Simulation summary

Task: estimate the r2SCAN+rVV10 result for LaH2(111) covered by Co2AlSi2(0001).
Answer: ideal work of separation (W_sep) 2.76 J/m^2, shortest interfacial contact distance 1.75 Å and junction contact potential 2.63 eV

Task: estimate the DFT-r2SCAN result for K2ZnCr4O14·2H2O (P-1).
Answer: linear pressure coefficient of E_g -21.0 meV/GPa, calculated dE_g/d ln V 0.54 eV, calculated dE_g^dir/d ln V 0.63 eV and modulus of hydrostatic compression 25.9 GPa

Q: What does DFT-r2SCAN give for La2Pd6Cu (C2/m)?
A: The EFG tensor eigenvalue V_zz for La is 1.49 ×10²¹ V/m², the La quadrupolar asymmetry parameter η_Q is 0.38, the La quadrupolar coupling constant C_Q (absolute value) is 7.41 MHz, the highest pure quadrupole resonance frequency of lanthanum is 1.56 MHz, the EFG tensor eigenvalue V_zz for Cu is -4.52 ×10²¹ V/m² and the Cu quadrupolar asymmetry parameter η_Q is 0.26.

Task: estimate the DFT (LDA) result for Co3Pd2Ge3 (P3m1).
Answer: cell volume per atom 13 A^3/atom

Task: estimate the DFT-r2SCAN result for AlCrSe3 (Pnma).
Answer: opposite-spin valence band edge below the VBM 0.08 eV and opposite-spin conduction band edge above the CBM 0.73 eV

Task: estimate the DFT-r2SCAN result for Hf2Ta3Ir (P6_3/mmc).
Answer: partial DOS of Hf 5d states at E_F per eV and Hf atom 0.44, partial DOS of Ta 5d states at E_F per eV and Ta atom 0.52 and partial DOS of Ir 5d states at E_F per eV and Ir atom 0.45

Task: estimate the DFT-r2SCAN result for Fe5Pt4 (I4/mmm).
Answer: absorptive part of the interband relative permittivity at 3 eV 15 and absorptive part of the interband relative permittivity at 5 eV 6.9

Q: What does r2SCAN+D3 give for glassy Se48.8Te25.2Si14Sb12 (remark: a learned potential made the glass)?
A: The per-atom formation energy is -0.185 eV atom⁻¹.

Q: What does r2SCAN+rVV10 give for AuBr(001) covered by AuSn4(110), lattice match 2?
A: The shortest interfacial contact distance is 3.40 Å and the interface dipole potential is -0.0432 eV.

Task: estimate the r2SCAN+D3(BJ)-ATM result for B6Sb5P (P31m).
Answer: wavenumber of the lowest-lying optical phonon at the Brillouin zone centre (negative if imaginary) 103.3 cm⁻¹

Task: estimate the DFT-r2SCAN result for SrWO2N (Pmma).
Answer: G-modulus 115 GPa and Young's modulus E 294 GPa

Task: estimate the DFT-r2SCAN result for In2Ga3As3P2 (R3m).
Answer: harmonic mean of the directional hole effective masses 0.143 m₀

Task: estimate the DFT-r2SCAN result for GeS2 (I-42d).
Answer: maximum directional lattice thermal conductivity at room temperature from the Boltzmann transport equation with r2SCAN 8.96 W/(m·K)

Q: What does DFT-HSE06 give for RbKNb2O6 (Amm2) ((1+1) SL)?
A: The CBM effective mass is 0.58 m₀.

Q: What does DFT-r2SCAN give for InRuO3 (P6_322)?
A: The maximum local magnetic moment is 0.16 μB, the magnetic polarization J is 0.06 T, the magnitude of the spin polarization at the Fermi level is 71 % and the E(lowest non-FM order) − E(FM) is 6 meV per magnetic atom.

Q: What does HISS give for AlB2-type CrB2?
A: The electronic DOS in a window of about ±0.4 eV centered on the Fermi energy is 0.160 states/eV per atom, the electron spin polarization in an energy window around E_F is 13.02 % and the largest atomic spin magnetic moment is 2.421 μB.
Experimentally, it has an ordered moment of 0.5 μB (hexagonal C32 (AlB2-type), single crystal, for Cr, neutron scattering).

Q: What does DFT-PBEsol give for NaBaAgSnSe4 (I-4)?
A: The calculated E_g (direct) is 1.028 eV.

Task: estimate the DFT-r2SCAN result for K2NbCl2Br4 (C2/m) (external pressure of 1 GPa).
Answer: lattice constant a 12.01 Å, b lattice parameter 7.308 Å, lattice parameter c 7.439 Å, ρ 3.618 g/cm3, nearest-neighbor distance averaged over all atoms 2.649 Å and smallest first-neighbour distance of potassium 3.192 Å

Q: What does DFT-r2SCAN give for Sr2Pd6AuSb (C2/m)?
A: The number of electrons in occupied 5p states per Sb atom is 3.4 and the antimony 5p band centre (filled states only, Fermi level at zero) is -3.80 eV.

Task: estimate the DFT-r2SCAN result for CaCu2Ga2 (I4/mmm).
Answer: EFG tensor eigenvalue V_zz for Ca -0.20 ×10²¹ V/m², Ca quadrupolar asymmetry parameter η_Q 0.00, Ca quadrupolar coupling constant C_Q (absolute value) 0.196 MHz, highest pure quadrupole resonance frequency of calcium 0.042 MHz, EFG tensor eigenvalue V_zz for Cu 1.04 ×10²¹ V/m² and Cu quadrupolar asymmetry parameter η_Q 0.00

Task: estimate the PET-MAD-S 1.6+D3(BJ) (machine-learned potential) result for alpha-nitrogen (N).
Answer: cell volume per atom 22 A^3/atom

Task: estimate the r2SCAN shifted to the HSE06 gap result for BaSc(BO3)2 (C2/c).
Answer: refractive index at 589 nm for light polarized at 49° to a 1.01, refractive index at 589 nm for light polarized along b 1.14 and RI at 589 nm (31° from the c axis) 1.64

Q: What does DFT-HSE06 give for a Li substitutional on Mg in wolframite-type MgMoO4 (P2/c)?
A: The (+1/0) defect level above the top of the valence band is 0.73 eV, the (+1/0) defect level below the bottom of the conduction band is 3.22 eV, the (0/−1) defect level above the top of the valence band is 0.91 eV and the (0/−1) defect level below the bottom of the conduction band is 3.04 eV.

Task: estimate the DFT-PBEsol result for Mg2Rh2Ga3 (C2/m).
Answer: cell volume per atom 16 A^3/atom

Task: estimate the DFT-r2SCAN result for MnFeB4 (Pmc2_1).
Answer: G-modulus 223 GPa and Young's modulus E 540 GPa

Q: What does r2SCAN with spin–orbit coupling give for holes in MoO3 (Cmcm) (remark: The undoped crystal's own electrons and holes change the coefficient by 10 μV/K or more up to 10¹⁸ per cm³ at 300 K, up to 10²⁰ at 600 K and up to 10²⁰ at 900 K, and the second set's often at heavier doping and lower temperature too. Those values, of which some even have their sign reversed, hang on the gap, and on giving electrons and holes the same relaxation time. r2SCAN usually makes a gap too narrow. HSE06 gives these bands a gap of 1.10 eV)?
A: The peak relaxation-time-normalized power factor at room temperature is 17 ×10¹⁰ W/(m K² s), the peak relaxation-time-normalized power factor at 600 K is 34 ×10¹⁰ W/(m K² s) and the peak relaxation-time-normalized power factor at 900 K is 48 ×10¹⁰ W/(m K² s).

Task: estimate the DFT-r2SCAN result for YCuSn (P63mc).
Answer: wavenumber of the lowest-lying optical phonon at the Brillouin zone centre (negative if imaginary) 101.2 cm⁻¹

Task: estimate the r2SCAN+rVV10 result for HgTlAt (P4/nmm).
Answer: hull distance 32 meV per atom, ρ 9.52 g/cm3 and spin-orbit-corrected formation energy per atom -0.251 eV atom⁻¹

Task: estimate the HSE06 with spin–orbit coupling result for electrons in CdGaAsS (R3m).
Answer: Seebeck coefficient α for a doping density of 1e+18/cm³ at 900 K -338 μV K⁻¹ and Seebeck coefficient α for a doping density of 1e+19/cm³ at 900 K -160 μV K⁻¹

Task: estimate the DFT-r2SCAN result for La3MgC4 (C2/m).
Answer: stiffness matrix element C44 41.8 GPa and stiffness matrix element C66 38.7 GPa

Q: What does DFT-r2SCAN give for SrAgGe (Imm2)?
A: The heat of formation is -0.5 eV atom⁻¹.

Task: estimate the DFT-r2SCAN result for CaAuF5 (P-1).
Answer: effective mass m_n* for electrons 5° away from [01−1] 3.4 m₀ and effective mass m_n* for electrons 14° away from [011] 9.9 m₀